Calculated properties

Mg5Ag4Sn (P4/mmm) was studied in r²SCAN, where its reflectivity (450 nm) equals 80 %, its reflectivity (550 nm) equals 83 %, its reflectivity (633 nm) equals 81 % and its reflectivity (650 nm) equals 80 %.
Within vdW-DF3-opt1, PtSeTe (C2/m) is found to have a density of states N(E) averaged over approximately EF ± 0.2 eV of 0.389 states/eV per atom.
The (20-1) surface of Tb3Rh7Si4 (C2/m) was studied in r²SCAN, where its γ_surf equals 1.70 J/m2.
Sr7Tc8O24 (P-4m2) (double counting: following, bands: r2scan, kelvin: 600) was studied in r²SCAN+DMFT at 600 K, where its relative DMFT spectral weight of the magnetic ions at the poorer gap edge (taken as 0 for no gap or a gap set by a wide band) equals 0.00 %.
Within r²SCAN, Mn4Se3S2 (C2/m) is found to have an average partial charge on manganese by Bader partitioning of 1.24 e, an average partial charge on selenium by Bader partitioning of -0.96 e and an average partial charge on sulfur by Bader partitioning of -1.04 e.
Ca10V6O25 (P-3) was studied in r²SCAN, where its energy above the hull (EAH) equals 24 meV per atom, its E_coh equals 5.99 eV per atom and its volumetric mass density equals 3.26 g/cm³.
Within HSE, substitutional oxygen on the nitrogen site in Y(CN2)F (P2_1/m) (atomic position 2e: 0.56, 0.25, 0.78) is found to have a trap level Et − Ev (+1/-1) of 3.35 eV and a trap depth Ec − Et (+1/-1) of 1.20 eV.
BiGaO3 (P4mm) was studied in r²SCAN, where its NLO coefficient d_powder equals 6.09 pm/V, its maximum SHG coefficient d for parallel pump and harmonic polarizations equals 7.22 pm/V and its nonlinear optical Miller delta δM equals 0.075 pm/V.
Within r²SCAN, NiSeS (P2_13) (300 K) is found to have a phonon frequency at 50% of cumulative κ_lat (grain size 100 nm) of 86 cm⁻¹ and a phonon frequency at 90% of cumulative κ_lat (grain size 100 nm) of 152 cm⁻¹.
amorphous Zr0.61Nb0.2Hf0.19O2.1 was studied in r²SCAN+rVV10 (remark: a learned potential made the glass), where its gravimetric density equals 6.100 g/cm³, its elastic modulus equals 122.549 GPa, its average cation coordination number equals 6.368, its average bond length equals 2.100 Å and its formation energy equals -3.493 eV per atom.
Ru3GaGe2 (P4/mmm) was studied in r²SCAN, where its imaginary part of the interband dielectric function at 0.5 eV equals 26, its imaginary part of the interband dielectric function at 0.75 eV equals 8.9, its imaginary part of the interband dielectric function at 1 eV equals 4.7, its imaginary part of the interband dielectric function at 1.25 eV equals 7.3, its imaginary part of the interband dielectric function at 1.5 eV equals 8.8 and its imaginary part of the interband dielectric function at 2 eV equals 12.
Within r²SCAN+rVV10, Mg5MnSb4 (P3m1) is found to have a theoretical E_gap of 0.66 eV.
Within r²SCAN, the (20-21) surface of MAX-phase V2GeC is found to have a γ_surf of 2.00 J/m2.
Within r²SCAN+rVV10 with HSE06 band edges, Cu2MgSnTe4 (I-4) is found to have a p-type pinning level above the valence band edge of -0.03 eV and an n-type doping limit below the CBM of 0.36 eV.
Within r²SCAN, Y2ZrAlN (P4/mmm) is found to have a σ_abs/V for a small spherical nanoparticle in water at λ = 400–700 nm of 14 μm²/μm³ and a σ_abs/V for a small spherical nanoparticle in water at λ = 700–1350 nm of 3.7 μm²/μm³.
Within r²SCAN, Ni4ZnAl3 (P4/mmm) is found to have a real part of the relative permittivity at 633 nm of -2.6 and an imaginary part of the dielectric constant at a wavelength of 633 nm of 8.4.
Within HSEsol, the (110) surface of Mo4Rh5Zn (P4/mmm) (7.7 Å slab) is found to have a density of states N(E) averaged over approximately EF ± 0.2 eV of 0.737 states/eV per atom.
BaCu2Al5 (Immm) was studied in r²SCAN, where its DOS at EF equals 0.24 per eV per atom.
R-phase bismuth ferrite was studied in Boltzmann equation in r²SCAN+U (remark: without scattering by spins), where its ratio of maximum to minimum directional lattice thermal conductivity at 300 K from the Boltzmann transport equation with r2SCAN+U equals 1.03, its lattice thermal conductivity along the least conductive direction at 300 K (r2SCAN+U) equals 3.76 W/m-K and its average lattice thermal conductivity at 300 K from the Boltzmann transport equation with r2SCAN+U equals 3.84 W/m-K. When it is measured, the thermal conductivity is 2.17 W/(m K) (295 K, optothermal Raman thermometry).
V9Cr3Ni4 (P4/mmm) was studied in PBEsol+DMFT at 600 K with a fixed double counting, paramagnetic, where its theoretical paramagnetic-phase band gap from dynamical mean-field theory equals 0.0 eV, its DMFT mass enhancement equals 1.42, its electronic specific heat coefficient γ per formula unit from dynamical mean-field theory equals 110.8 mJ/(mol K²), its maximum instantaneous local moment along a single axis (DMFT) equals 2.06 μ_B and its maximum persistent local moment μ_loc (one Cartesian component, paramagnetic DMFT) equals 0.50 μ_B.
Ta6C5 (P3_112) was studied in r²SCAN, where its atomic volume equals 12.0 Å^3/atom.
Within r²SCAN, Ca2Pt3AuSi4 (P-4m2) is found to have an average atomic basin volume of calcium from Bader analysis of 13.0 Å3, an average atomic basin volume of platinum from Bader analysis of 25.6 Å3, an average atomic basin volume of gold from Bader analysis of 22.5 Å3 and an average atomic basin volume of silicon from Bader analysis of 13.1 Å3.
Within r²SCAN+rVV10, Cs4Pm3TmS8 (R-3m) is found to have an energy above the hull (EAH) of 8 meV per atom and a volumetric mass density of 4.86 g/cm³.
Within r²SCAN + SOC, Cs2RbF3 (I4/mmm) is found to have a valence-band spin splitting of 0.00 meV, a linear-in-k valence-band spin-splitting parameter of 0.00 eV Å, a conduction-band spin splitting Δc of 0.00 meV and a spin-splitting coefficient α for conduction electrons of 0.00 eV Å.